r2SCAN+rVV10 with HSE06 band edges run on Mg4 S1 Se3 (space group Pmn21), Se-on-S antisite defect, under the most favorable growth conditions for the defect finished: formation energy with Fermi level at valence band top (charge 0) = -0.07 eV
r2SCAN run on Co3 Pt1 (space group P21/m) finished: density = 12.75 g/cm³, energy above competing phases = 97 meV/atom, cohesive energy = 4.99 eV/atom, states at Fermi level = 0.81 per eV per atom
r2SCAN run on Al1 Co4 Ge3 La2 (space group P-4m2) finished: resistivity times mean free path along worst axis = 38.0 ×10⁻¹⁶ Ω m²
r2SCAN run on Au2 Cd1 O4 (space group I41/a) finished: r2SCAN gap without the coupling = 1.74 eV
PBE0 run on Hf2 S8 Sn1 Zr1 (space group P2/m) finished: calculated band gap = 1.84 eV
r2SCAN with HSE06 band edges run on Ca1 O8 V2 Zr1 (space group I-4m2), substitutional Cr impurity at the Zr site, under the most favorable growth conditions for the defect finished: formation energy with Fermi level at valence band top (charge +1) = 1.90 eV, formation energy with Fermi level at valence band top (charge 0) = 2.79 eV, formation energy with Fermi level at valence band top (charge -1) = 4.67 eV, formation energy with Fermi level at valence band top (charge -2) = 8.37 eV
r2SCAN run on As1 Cr1 Te1 (space group P213), 600 K finished: lattice thermal conductivity = 7.3 W/(m K), isotopically pure lattice thermal conductivity = 7.4 W/(m K), lattice thermal conductivity in 100 nm grains = 4.4 W/(m K), lattice thermal diffusivity = 3.9 mm²/s, isochoric heat capacity = 1.88 MJ/(m³ K), heat capacity weighted anharmonic linewidth percent of frequency = 1.1
PBEsol on HSE06 bands with spin–orbit coupling run on Ge1 Si2 (space group P-3m1), under biaxial strain of +1% in the (0001) plane (remark: doubtful) finished: electron mobility at 300 K (mean over directions) = 1100 cm²/(V s), electron mobility at 300 K (in the strained plane, on average) = 1179 cm²/(V s), electron mobility at 300 K (normal to the strained plane) = 943.8 cm²/(V s), hole mobility at 300 K (mean over directions) = 2063 cm²/(V s), hole mobility at 300 K (in the strained plane, on average) = 853.2 cm²/(V s), hole mobility at 300 K (normal to the strained plane) = 4483 cm²/(V s)
r2SCAN+U shifted to the HSE06 gap run on Li5MoO5 (space group C2/m) finished: calculated onset above band gap = 0.47 eV, onset of direct absorption at 10 per μm = 3.27 eV, direct absorption at 589 nm = 1.8 per μm, efficiency of an ideal solar cell 0.5 μm thick by direct absorption = 13.6 %
r2SCAN+rVV10 run on C10H8Cl2CoN2 (space group P-1) finished: effective density of valence states at 300 K = 1.1e+21 per cm³, distance to the next valence band of its spin = 0.00 eV, distance to the valence top of the other spin = 0.47 eV
r2SCAN+rVV10 with HSE06 band edges run on Ag2 Ge1 S2 Te1 (space group Imm2), substitutional N impurity at the S site, under the most favorable growth conditions for the defect finished: formation energy with Fermi level at valence band top (charge +1) = 3.86 eV, formation energy with Fermi level at valence band top (charge 0) = 3.03 eV, formation energy with Fermi level at valence band top (charge -1) = 3.44 eV
r2SCAN+U run on nickel metavanadate (space group C2/m), 300 K finished: lattice thermal conductivity (a) = 5.1 W/(m K), lattice thermal conductivity (b) = 6.8 W/(m K), lattice thermal conductivity (c) = 4.4 W/(m K)
r2SCAN+rVV10 run on AgMgGaSe3 (space group Cm) finished: nearest neighbours (Ga–Se) = 2.35 Å, nearest neighbours (Mg–Se) = 2.53 Å, nearest neighbours (Ag–Se) = 2.63 Å
r2SCAN run on Ag1 Ba1 O2 (space group P4/mmm) finished: bulk modulus = 96 GPa
DD-RSH-CAM run on La3GaO6 (space group Cmc21), Mg on Ga's site (remark: further charges may be stable) finished: transition level above valence band (0/-1) = 2.01 eV, transition level below conduction band (0/-1) = 4.73 eV
r2SCAN run on Cd deposited on HfSiO4 (remark: a learned potential made the glass; this method failed a lab check: effective work function on HfO₂) finished: effective work function = 4.041 eV
PBEsol run on In4GaAs3Sb2 (space group R3m), +1.5% biaxial strain in the (11-20) plane, other dimensions held finished: lowest optical phonon at the zone centre (negative if imaginary) = 26.57 cm⁻¹
r2SCAN run on Be2 H6 Sr1 (space group C2/m) finished: energy above hull = 41 meV/atom, cohesive energy = 2.93 eV/atom, density = 2.16 g/cm³
r2SCAN+U+rVV10 run on Cl8 Mn1 Tl6 (space group Fm-3m) finished: mean Bader charge (Tl) = 0.74 e, mean Bader charge (Mn) = 1.46 e, mean Bader charge (Cl) = -0.74 e
r2SCAN+rVV10 run on Ag1 Au3 Ba2 Sb4 (space group P-4m2), Mössbauer signal from 121Sb nuclei finished: mean isomer shift against InSb = -0.65 mm/s
PBEsol run on Cd1 Hg3 S2 Se1 Te1 (space group Cm) finished: transverse speed of sound in a polycrystal = 1.386 km/s, elastic Debye temperature = 153.0 K
HSE06 run on Ag4 Br8 Ca1 (space group R-3m) finished: sizes of the largest moments within atomic spheres (Br) = 0.34 μB, sizes of the largest moments within atomic spheres (Ag) = 0.21 μB
r2SCAN+U and HSE06 run on Al1 Co1 Ga1 O4 (space group P41) finished: highest polar longitudinal frequency = 773 cm-1
HSE06 run on wurtz-stannite MgCu2SiS4, substitutional Re impurity at the Si site, 1 in every 4 substituted finished: calculated widest gap near the Fermi level = 1.113 eV, calculated gap between filled and empty levels = 1.113 eV, net spin moment of the cell = 1 μB, largest spin moment on one atom = 0.554 μB; vs experiment: undoped MgCu2SiS4 (Pmn21): band gap = 3.2 eV (powder, UV/Vis/NIR diffuse reflectance)
r2SCAN run on As2 O8 Sn1 Sr1 (space group P-3) finished: elastic constant (C15) = 2.0 GPa
r2SCAN run on As1 Fe1 Te1 (space group P21/c) finished: elastic constant (C44) = 95.1 GPa, elastic constant (C55) = 84.8 GPa, elastic constant (C66) = 111 GPa, elastic constant (C15) = 2.4 GPa, elastic constant (C25) = -9.9 GPa, elastic constant (C35) = -25.8 GPa
r2SCAN run on Ti1 Zn5 (space group Immm) finished: mean Bader charge (Ti) = 1.22 e, mean Bader charge (Zn) = -0.24 e
r2SCAN run on CrB-type vanadium monoboride (remark: without LO-TO splitting) finished: highest zone-center phonon frequency = 791 cm-1
r2SCAN run on thiospinel CuTi2S4 (space group Fd-3m) finished: reflectance (450 nm) = 32 %, reflectance (550 nm) = 41 %, reflectance (633 nm) = 35 %, reflectance (650 nm) = 35 %
r2SCAN+rVV10 run on CsKOsBr6 (space group C2) finished: energy above hull = 121 meV/atom, cohesive energy = 3.10 eV/atom, density = 4.04 g/cm³, formation energy with spin-orbit coupling = -0.977 eV/atom
r2SCAN run on Ca2 Ni4 Si1 Sn1 (space group P-3m1) finished: plasma frequency = 5.17 eV, rms Fermi velocity = 5.83 ×10⁵ m/s, resistivity times mean free path = 11.2 ×10⁻¹⁶ Ω m², lowest plasma frequency = 2.50 eV, highest plasma frequency = 6.08 eV, resistivity times mean free path along best axis = 8.34 ×10⁻¹⁶ Ω m²
r2SCAN+D3(BJ) run on W4S3Se5 (space group Pm) finished: calculated smallest direct gap = 1.447 eV